{"formula": "Sn3Cd3Se5Te", "sg": "P4mm", "xc": "PET-OMAD-S (machine-learned potential)", "formation energy [eV per atom]": -0.41}
{"formula": "Ba2SrI6", "sg": "P-62m", "xc": "HSE06", "theoretical band gap [eV]": 3.70}
{"formula": "amorphous MgZrO3 on a GaN substrate", "xc": "dielectric-dependent PBE0", "remark": "a learned potential made the glass", "theoretical insulator gap [eV]": 5.963}
{"formula": "La2Hf2O5S2", "sg": "I4/mmm", "xc": "r²SCAN", "electronic permittivity by r2SCAN": 4.85}
{"formula": "Mg8RhAg2", "sg": "C2/m", "xc": "r²SCAN", "field gradient Vzz (Rh) [×10²¹ V/m²]": -1.78, "field gradient's asymmetry (Rh)": 0.65, "field gradient Vzz (Ag) [×10²¹ V/m²]": 3.95, "field gradient's asymmetry (Ag)": 0.58}
{"formula": "CrRh2Se4", "sg": "C2/m", "xc": "PBEsol", "plasma energy (carriers by spin, each) [eV]": 1.6, "states at Fermi level (carriers by spin, each) [per eV per atom]": 0.35, "electron phonon coupling lambda (carriers by spin, each)": 0.68, "transport electron phonon coupling (carriers by spin, each)": 0.71}
{"formula": "As2SeSBr2", "sg": "Pm", "xc": "r2SCAN+rVV10", "remark": "doubtful", "mean electron effective mass [electron masses]": 0.43}
{"formula": "Ca3Au9Al2", "sg": "Immm", "xc": "r²SCAN", "mean interband ε2 from 800 to 2500 nm": 46}
{"formula": "TaVO4", "sg": "P21/c", "case": "300 K", "xc": "r2SCAN+U", "cubic forces at classical thermal displacements percent of harmonic": 15, "four phonon percent of heat carrying phonons scattering": 8, "tunnelling percent of conductivity": 4}
{"formula": "LaPdPb2Si", "sg": "I4mm", "case": "at the lattice parameters of LaPdGe2Si", "xc": "PBEsol", "remark": "without LO-TO splitting", "highest zone-center phonon frequency [cm⁻¹]": 508}
{"formula": "Rb2Y2TiSe6", "sg": "C2/m", "xc": "r2SCAN+rVV10", "mean electron effective mass [electron masses]": 2.20}
{"formula": "LaNi2Si", "sg": "R-3m", "expt.": "volume = 17.63 Å³/atom (293 K, diffraction)", "xc": "r²SCAN", "volume [Å³ per atom]": 17.4}
{"formula": "ThCr4Al8", "sg": "I4/mmm", "xc": "r²SCAN", "states at the Fermi level [per eV per atom]": 0.36}
{"formula": "Bi3PtO7(010) slab", "sg": "C2221", "case": "outermost layer half a layer of O, subsurface 2 Bi, half a layer of O and 4 O", "xc": "r²SCAN", "work function [eV]": 5.80}
{"formula": "Pb4VO5(BO3)", "sg": "P21/c", "xc": "r2SCAN shifted to the HSE06 gap", "refractive index at long wavelengths": 2.19, "electronic permittivity": 4.79, "refractive index at 589 nm": 2.27, "birefringence at long wavelengths": 0.044, "birefringence at 589 nm": 0.056, "Abbe number": 20}
{"formula": "Ag4ICl3", "sg": "I-42m", "xc": "r2SCAN+rVV10", "electron density of states mass [m_e]": 0.28, "effective density of conduction states at 300 K [per cm³]": 3.7e+18, "distance to the next conduction band [eV]": 2.96, "hole mass [m_e]": 1.4, "hole density of states mass [m_e]": 2.9, "effective density of valence states at 300 K [per cm³]": 1.2e+20}
{"formula": "Ag8Zn3In2", "sg": "P2/m", "xc": "r²SCAN", "absorption of a small sphere in water (400 to 700 nm) [μm²/μm³]": 12, "absorption of a small sphere in water (700 to 1350 nm) [μm²/μm³]": 2.0}
{"formula": "Zn3Ge7P6", "sg": "P-42m", "xc": "HSE06", "theoretical least direct gap [eV]": 1.02}
{"formula": "ScAsTe", "sg": "Pnma", "xc": "r²SCAN", "field gradient Vzz (Sc) [×10²¹ V/m²]": -0.37, "field gradient's asymmetry (Sc)": 0.47, "quadrupole coupling size (Sc) [MHz]": 1.96, "highest NQR line (Sc) [MHz]": 0.409, "field gradient Vzz (As) [×10²¹ V/m²]": -24.6, "field gradient's asymmetry (As)": 0.31}
{"formula": "Nb2O5(100) (C2/c) covered by MgTiO3(01-12) (R-3)", "xc": "r2SCAN+rVV10 with HSE06 band edges", "valence offset (film less substrate) [eV]": -0.466, "conduction offset (film less substrate) [eV]": 0.694}
{"formula": "ZrAl2", "sg": "P6/mmm", "case": "ε_[1-100] = -3%, uniaxial", "xc": "PBEsol", "volume [Å³ per atom]": 17.4}
{"formula": "orthorhombic SnWO4", "expt.": "SnWO4 (phase not stated): formation enthalpy = -2.009 eV/atom (298 K)", "xc": "HSE06", "formation energy [eV per atom]": -1.83}
{"formula": "C15H15BF4N2", "sg": "P21", "xc": "r2SCAN+rVV10", "mean electron effective mass [electron masses]": 6.50}
{"formula": "In3GaTeS3", "sg": "Pm", "case": "+1.5% biaxial strain parallel to (001)", "xc": "PBEsol", "volume [Å³ per atom]": 25.0}
{"formula": "Na2Ag3Br8", "sg": "C2/m", "xc": "r2SCAN+rVV10", "volume [Å³ per atom]": 28.6}
{"formula": "TiNbSe4 bilayer", "xc": "r2SCAN+rVV10", "normal stiffness [GPa/nm]": 68.3, "shear stiffness [GPa/nm]": 23.7, "gap between the layers' outermost nuclei [Å]": 3.004}
{"formula": "ScHfN", "sg": "P3m1", "xc": "r²SCAN", "net spin moment (with spin-orbit coupling) [μB per formula unit]": 0.34}
{"formula": "Sr6NiRu2O12", "sg": "C2/m", "case": "600 K", "xc": "r2SCAN+U", "frequency below which heat is carried (50%) [cm-1]": 56, "frequency below which heat is carried (90%) [cm-1]": 310}
{"formula": "Ba2Sr3Pd", "sg": "Immm", "xc": "HSE06", "lowest optical phonon at the zone centre (negative if imaginary) [cm⁻¹]": 30.63}
{"formula": "CaZnBi", "sg": "C2/m", "xc": "HSE06", "theoretical band gap [eV]": 0.12}
{"formula": "Mg2In4AlZnSn4", "sg": "I222", "case": "-1% biaxial strain parallel to (010)", "xc": "LDA", "density of states within about 0.4 eV of the Fermi level [states/eV per atom]": 0.374}
{"formula": "8H-ZnS", "sg": "P63mc", "case": "600 K", "xc": "r²SCAN", "lattice thermal conductivity (a) [W/(m K)]": 13, "lattice thermal conductivity (b) [W/(m K)]": 13, "lattice thermal conductivity (c) [W/(m K)]": 10}